Simulation summary

formula	space group	case	theory	result	measured
CdGaSbTe	Pca2_1	temperature: 300	Boltzmann equation in r2SCAN+rVV10	mean lattice thermal conductivity at 300 K by the Boltzmann equation in r2SCAN 4.18 W/(m K); lattice thermal conductivity in its worst direction at 300 K by the Boltzmann equation in r2SCAN 3.95 W/(m K); ratio of the best direction's lattice thermal conductivity to the worst's at 300 K by the Boltzmann equation in r2SCAN 1.16; mean width of the phonons, as a share of their frequency, at 300 K by the Boltzmann equation in r2SCAN 1.40 %; share of the lattice thermal conductivity that is tunnelling between modes at 300 K by the Boltzmann equation in r2SCAN 2.00 %	-
CsAgIn2Te4	C2/c	temperature: 300	Boltzmann equation in r2SCAN	mean lattice thermal conductivity at 300 K by the Boltzmann equation in r2SCAN 0.32 W/(m K); lattice thermal conductivity in its worst direction at 300 K by the Boltzmann equation in r2SCAN 0.22 W/(m K); ratio of the best direction's lattice thermal conductivity to the worst's at 300 K by the Boltzmann equation in r2SCAN 1.83; mean width of the phonons, as a share of their frequency, in r2SCAN at 300 K 4.2 %; share of the lattice thermal conductivity that is tunnelling between modes in r2SCAN at 300 K 43 %	-
LiBSe2	I-42d	temperature: 300	Boltzmann equation in r2SCAN+rVV10	mean lattice thermal conductivity at 300 K by the Boltzmann equation in r2SCAN 10.43 W/(m K); lattice thermal conductivity in r2SCAN with dispersion forces at 300 K in the worst direction 10 W/(m K); ratio of the best direction's lattice thermal conductivity to the worst's at 300 K by the Boltzmann equation in r2SCAN 1.12; mean width of the phonons, as a share of their frequency, at 300 K by the Boltzmann equation in r2SCAN 1.30 %; share of the lattice thermal conductivity that is tunnelling between modes at 300 K by the Boltzmann equation in r2SCAN 2.00 %	-
Si6Sb3As	Pm	temperature: 300	Boltzmann equation in r2SCAN+rVV10	mean lattice thermal conductivity at 300 K by the Boltzmann equation in r2SCAN 17.41 W/(m K); lattice thermal conductivity in r2SCAN with dispersion forces at 300 K in the worst direction 2.84 W/(m K); ratio of the best direction's lattice thermal conductivity to the worst's at 300 K by the Boltzmann equation in r2SCAN 11.75; mean width of the phonons, as a share of their frequency, in r2SCAN with dispersion forces at 300 K 0.5 %; share of the lattice thermal conductivity that is tunnelling between modes at 300 K by the Boltzmann equation in r2SCAN 0.45 %	-
cristobalite-type BAsO4	-	temperature: 300, grain: 20	Boltzmann equation in r2SCAN	mean lattice thermal conductivity at 300 K by the Boltzmann equation in r2SCAN 42.23 W/(m K); lattice thermal conductivity in its worst direction at 300 K by the Boltzmann equation in r2SCAN 37.44 W/(m K); ratio of the best direction's lattice thermal conductivity to the worst's at 300 K by the Boltzmann equation in r2SCAN 1.19; mean width of the phonons, as a share of their frequency, at 300 K by the Boltzmann equation in r2SCAN 0.69 %; share of the lattice thermal conductivity that is tunnelling between modes at 300 K by the Boltzmann equation in r2SCAN 0.23 %; mean lattice thermal conductivity in r2SCAN at 300 K in grains of 20 nm 9.9 W/(m K)	-
Al4SiC4	P6_3mc	temperature: 300, grain: 1	Boltzmann equation in r2SCAN	mean lattice thermal conductivity at 300 K by the Boltzmann equation in r2SCAN 28.25 W/(m K); lattice thermal conductivity in its worst direction at 300 K by the Boltzmann equation in r2SCAN 20.23 W/(m K); ratio of the best direction's lattice thermal conductivity to the worst's at 300 K by the Boltzmann equation in r2SCAN 1.59; mean width of the phonons, as a share of their frequency, at 300 K by the Boltzmann equation in r2SCAN 0.89 %; share of the lattice thermal conductivity that is tunnelling between modes at 300 K by the Boltzmann equation in r2SCAN 1.18 %; mean lattice thermal conductivity in grains of 1 nm at 300 K by the Boltzmann equation in r2SCAN 1.87 W/(m K)	-
ScSbS3	Pnma	temperature: 300	Boltzmann equation in r2SCAN+rVV10	mean lattice thermal conductivity at 300 K by the Boltzmann equation in r2SCAN 4.09 W/(m K); lattice thermal conductivity in r2SCAN with dispersion forces at 300 K in the worst direction 1.57 W/(m K); ratio of the lattice thermal conductivity in r2SCAN with dispersion forces at 300 K in the best direction to that in the worst 5; mean width of the phonons, as a share of their frequency, in r2SCAN with dispersion forces at 300 K 1.6 %; share of the lattice thermal conductivity that is tunnelling between modes at 300 K by the Boltzmann equation in r2SCAN 4.62 %	-
Zn3BeS4	I-42m	temperature: 300	Boltzmann equation in r2SCAN+rVV10	mean lattice thermal conductivity at 300 K by the Boltzmann equation in r2SCAN 19.47 W/(m K); lattice thermal conductivity in its worst direction at 300 K by the Boltzmann equation in r2SCAN 19.30 W/(m K); ratio of the best direction's lattice thermal conductivity to the worst's at 300 K by the Boltzmann equation in r2SCAN 1.03; mean width of the phonons, as a share of their frequency, in r2SCAN with dispersion forces at 300 K 0.7 %	-
Sc4SeS5	C2/m	-	Boltzmann equation in r2SCAN	mean lattice thermal conductivity at 300 K by the Boltzmann equation in r2SCAN 5.20 W/(m K); lattice thermal conductivity in its worst direction at 300 K by the Boltzmann equation in r2SCAN 2.67 W/(m K); ratio of the best direction's lattice thermal conductivity to the worst's at 300 K by the Boltzmann equation in r2SCAN 3.09; mean width of the phonons, as a share of their frequency, at 300 K by the Boltzmann equation in r2SCAN 1.41 %; share of the lattice thermal conductivity that is tunnelling between modes at 300 K by the Boltzmann equation in r2SCAN 3.93 %	-
PdVB5P6O26	P2	temperature: 300	Boltzmann equation in r2SCAN	mean lattice thermal conductivity at 300 K by the Boltzmann equation in r2SCAN 11.55 W/(m K); lattice thermal conductivity in r2SCAN at 300 K in the worst direction 4.01 W/(m K); ratio of the lattice thermal conductivity in r2SCAN at 300 K in the best direction to that in the worst 4; mean width of the phonons, as a share of their frequency, in r2SCAN at 300 K 0.9 %; share of the lattice thermal conductivity that is tunnelling between modes at 300 K by the Boltzmann equation in r2SCAN 5.46 %	-
HgCd3Se8	R-3	temperature: 300	Boltzmann equation in r2SCAN+rVV10	mean lattice thermal conductivity at 300 K by the Boltzmann equation in r2SCAN 0.83 W/(m K); lattice thermal conductivity in its worst direction at 300 K by the Boltzmann equation in r2SCAN 0.80 W/(m K); ratio of the best direction's lattice thermal conductivity to the worst's at 300 K by the Boltzmann equation in r2SCAN 1.09; mean width of the phonons, as a share of their frequency, at 300 K by the Boltzmann equation in r2SCAN 6.23 %; share of the lattice thermal conductivity that is tunnelling between modes at 300 K by the Boltzmann equation in r2SCAN 30.18 %	-
hafnon (HfSiO4)	-	temperature: 300	Boltzmann equation in r2SCAN	mean lattice thermal conductivity at 300 K by the Boltzmann equation in r2SCAN 20.30 W/(m K); lattice thermal conductivity in r2SCAN at 300 K in the worst direction 19.3 W/(m K); ratio of the best direction's lattice thermal conductivity to the worst's at 300 K by the Boltzmann equation in r2SCAN 1.15; mean width of the phonons, as a share of their frequency, at 300 K by the Boltzmann equation in r2SCAN 1.00 %; share of the lattice thermal conductivity that is tunnelling between modes at 300 K by the Boltzmann equation in r2SCAN 1.60 %	thermal conductivity = 11 W/(m K) (polycrystal, 295 K)
TlGe2BO6	I4_1/a	temperature: 300	Boltzmann equation in r2SCAN	mean lattice thermal conductivity at 300 K by the Boltzmann equation in r2SCAN 0.93 W/(m K); lattice thermal conductivity in its worst direction at 300 K by the Boltzmann equation in r2SCAN 0.85 W/(m K); ratio of the best direction's lattice thermal conductivity to the worst's at 300 K by the Boltzmann equation in r2SCAN 1.29; mean width of the phonons, as a share of their frequency, in r2SCAN at 300 K 4.9 %; share of the lattice thermal conductivity that is tunnelling between modes in r2SCAN at 300 K 60 %	-